Computed values

## KRuCl4 (#2)
r2SCAN+rVV10 shifted to the HSE06 gap results
zero-frequency electronic refractive index: 2.02
electronic dielectric constant: 4.07
n at 589 nm: 2.10
birefringence Δn at long wavelengths: 0.186
optical birefringence at 589 nm: 0.314
direct optical absorption onset E_onset at 1 μm⁻¹: 1.89 eV

## Y5Co5Ga (#63)
r²SCAN results
volume per atom: 19.8 Å³/atom
lab value: volume = 19.80 Å³/atom (diffraction)

## RbNpTiO5 (#15)
r2SCAN+U results
Np local moment: 1.81 Bohr magnetons

## Cu6Zn6In (#71)
r²SCAN results
unscreened free-carrier plasma energy ħω_p: 5.83 eV
minimum principal-axis bare plasma energy ħω_p,min: 5.42 eV
lowest plasmon energy: 12.11 eV
plasmonic quality factor −ε_1/ε_2 at 633 nm: 1.1
solar-weighted absorptance of an optically thick sample: 22 %
visible light transmittance of a 10 nm film: 16 %